First-principles data

orthorhombic La$_{2}$MnN$_{3}$ (space group No. 71) (at T = 600 K) was studied in r2SCAN meta-GGA, where its cubic forces at classical thermal displacements percent of harmonic equals 19, its four phonon percent of heat carrying phonons scattering equals 9 and its tunnelling percent of conductivity equals 7.
Within r²SCAN+rVV10 with HSE06 band edges, $\mathrm{N_{Se}}$ in hexagonal W$_{3}$Se$_{4}$S$_{2}$ (space group No. 187) (at (x, y, z) = (0, 0, 0.4), Wyckoff 2g) (remark: further charges may be stable; The perfect crystal gains by a distortion that a defect or a carrier set off in another calculation, so it is probably unstable at 0 K, and these numbers are for the undistorted form) is found to have a unpaired electrons (charge 0) of 1 and a unpaired electrons (charge -1) of 0.00.
Within r²SCAN+rVV10, trigonal RbAgScBr$_{6}$ (space group No. 149) is found to have a net moment of 0.11 μB/atom.
tetragonal Ni$_{4}$ZnAl$_{3}$ (space group No. 123) was studied in r2SCAN meta-GGA, where its resistivity times mean free path along worst axis equals 10.5 ×10⁻¹⁶ Ω m².
monoclinic Rb$_{2}$YPuS$_{4}$ (space group No. 10) was studied in r²SCAN+rVV10, where its field gradient Vzz (Y) equals 2.46 ×10²¹ V/m² and its field gradient's asymmetry (Y) equals 0.05.
Sr4Se3S (space group R-3m) was studied in r²SCAN+rVV10, where its mean phonon frequency (Sr) equals 119 cm-1, its mean phonon frequency (Se) equals 125 cm-1 and its mean phonon frequency (S) equals 193 cm-1.
Zr3Ti3V4Si6 (space group Amm2) was studied in r2SCAN meta-GGA, where its lattice constant a equals 5.044 Å, its lattice constant b equals 13.00 Å and its lattice constant c equals 7.495 Å.
orthorhombic Ni$_{3}$OF$_{5}$ (space group No. 38) was studied in r²SCAN+U, where its field gradient Vzz (O) equals 16.6 ×10²¹ V/m², its field gradient's asymmetry (O) equals 0.13, its quadrupole coupling size (O) equals 10.3 MHz and its highest NQR line (O) equals 3.08 MHz.
tetragonal PtPdZn (space group No. 107) was studied in PET-OMat-S (machine-learned potential), where its energy of formation equals -0.42 eV/atom.
Within r2SCAN meta-GGA, orthorhombic Na$_{2}$CuZnF$_{8}$ (space group No. 65) is found to have a nearest neighbours (Cu–F) of 1.81 Å, a nearest neighbours (Zn–F) of 1.83 Å and a nearest neighbours (Na–F) of 2.21 Å.
Within r²SCAN+rVV10 with HSE06 band edges, cubic BaZrO$_{3}$ (100) on a spinel ZnCr$_{2}$O$_{4}$ (100) substrate is found to have a valence offset (film less substrate) of 0.856 eV and a conduction offset (film less substrate) of 1.28 eV.
monoclinic Ag$_{2}$Mn$_{2}$GeS$_{6}$ (space group No. 12) was studied in r2SCAN meta-GGA, where its rms displacement at 298 K (Ge, a) equals 0.105 Å, its rms displacement at 298 K (Ge, b) equals 0.085 Å, its rms displacement at 298 K (Ge, c) equals 0.106 Å, its rms displacement at 298 K (S, a) equals 0.100 Å, its rms displacement at 298 K (S, b) equals 0.093 Å and its rms displacement at 298 K (S, c) equals 0.102 Å.
Within optB86b-vdW, rhombohedral InTe (space group No. 160) is found to have a calculated band gap of 0.26 eV. In experiments on InTe (I4/mcm), the band gap is 0.22 eV (polycrystal, optical absorption).
Within r²SCAN+rVV10, TlCuScSe3 (space group P21/m) is found to have a plasma frequency of 2.09 eV, a rms Fermi velocity of 3.02 ×10⁵ m/s, a resistivity times mean free path of 36.2 ×10⁻¹⁶ Ω m², a lowest plasma frequency of 1.21 eV, a highest plasma frequency of 2.81 eV and a resistivity times mean free path along best axis of 20.1 ×10⁻¹⁶ Ω m².
Within HSE06 hybrid DFT, orthorhombic OsSiS (space group No. 31) is found to have an energy of formation of -0.48 eV/atom.
Within r2SCAN meta-GGA, trigonal Ba$_{3}$Sc$_{2}$TaO$_{9}$ (space group No. 164) is found to have a shear modulus of 84.8 GPa, a Young's modulus of 214 GPa, a Poisson ratio of 0.26, a density of 6.45 g/cm³, a hydrostatic bulk modulus of 148 GPa and a universal anisotropy index of 0.03.
Within DFT (PBEsol), neutral $\mathrm{Pb_{Y}}$ (8-fold site) in hexagonal Y$_{5}$NiPb$_{3}$ (space group No. 193) (supercell size: 36 atoms) is found to have a density of states within about 0.4 eV of the Fermi level of 0.707 states/eV per atom.
The (20-1) surface of Pb2WO5 (space group C2/m) was studied in band alignment in G0W0 (on r²SCAN's bands), where its surface ionisation energy by G0W0 equals 7.72 eV and its surface electron affinity by G0W0 equals 3.18 eV.
Al4SiO8 (space group C2/m) (-3.6% biaxial strain in the (001) plane) was studied in HSE06+BSE, where its binding energy of the lowest direct exciton equals 0.686 eV and its refractive index at 589 nm with excitons equals 1.734. Measurements on unstrained Al4SiO8 (2:1 mullite, Pbam) find a refractive index of 1.66 (approximate average index).
Within r²SCAN+rVV10 with HSE06 band edges, the hexagonal LiPd (10$\bar{1}$0)/orthorhombic Sb$_{2}$Se$_{3}$ (100) contact (remark: this method failed a lab check: a barrier's change between two metals on one substrate) is found to have an electron barrier of 0.61 eV and a hole barrier of 0.73 eV.
orthorhombic Tl$_{2}$SrCuBr$_{5}$ (space group No. 36) was studied in r²SCAN+rVV10, where its energy above hull equals 29 meV/atom, its cohesive energy equals 3.31 eV/atom, its density equals 5.74 g/cm³ and its formation energy with spin-orbit coupling equals -1.253 eV/atom.
Within DFT (PBEsol), Hg2CdO3 (space group Cmc21) is found to have a lowest optical phonon at the zone centre (negative if imaginary) of 31.30 cm⁻¹.
orthorhombic ZrFeB$_{4}$ (space group No. 55) was studied in r2SCAN meta-GGA, where its mean Bader charge (Zr) equals 1.87 e, its mean Bader charge (Fe) equals 0.44 e and its mean Bader charge (B) equals -0.58 e.
orthorhombic CaLa$_{5}$Pt$_{6}$ (space group No. 71) was studied in r2SCAN meta-GGA, where its calculated band gap equals 0.00 eV.
monoclinic K$_{2}$CdSiS$_{3}$Te (space group No. 8) was studied in HSE06 hybrid DFT, where its lowest optical phonon at the zone centre (negative if imaginary) equals 45.75 cm⁻¹.
Within r²SCAN+rVV10 with HSE06 band edges, cubic LaAlO$_{3}$ (110) on a cubic Bi$_{4}$Si$_{3}$O$_{12}$ (110) substrate is found to have a valence offset (film less substrate) of 0.232 eV.
Within r²SCAN with spin–orbit coupling, monoclinic MnAu$_{4}$ (space group No. 12) is found to have a magnetic anisotropy constant of 0.090 MJ/m³ and a spin magnetisation of 0.59 T. Experiment gives MnAu4 (Ni4Mo type (ordered), I4/m) a magnetic anisotropy constant of 0.3 MJ/m³ (single crystal, 0 K, uniaxial, easy axis c, at absolute zero, twinned crystal, torque method). Experiment gives MnAu4 (Ni4Mo type, I4/m) a saturation moment per atom of 0.83 μB (extrapolated to 0 K).
Within r2SCAN meta-GGA, monoclinic Ni$_{19}$Ge$_{12}$ (space group No. 5) (at T = 300 K) is found to have a median free path (heat carriers) of 6.2 nm, a median speed (heat carriers) of 2.3 km/s and a median lifetime (heat carriers) of 2.6 ps.
monoclinic Na$_{2}$Al$_{2}$Te$_{3}$S (space group No. 5) was studied in HSE06 hybrid DFT, where its calculated band gap equals 3.19 eV.
orthorhombic SrI$_{2}$ (space group No. 61) was studied in r²SCAN with spin–orbit coupling, where its valence spin splitting equals 0.00 meV, its valence spin splitting coefficient α equals 0.00 eV Å, its conduction spin splitting equals 0.00 meV and its conduction spin splitting coefficient α equals 0.00 eV Å.
Within DFT-LDA, SnTiF6 (space group Fm-3m) is found to have a lowest optical phonon at the zone centre (negative if imaginary) of -46.11 cm⁻¹.
Within HSE06 hybrid DFT, monoclinic Na$_{2}$ZnCoF$_{6}$ (space group No. 14) is found to have a calculated least direct gap of 5.02 eV.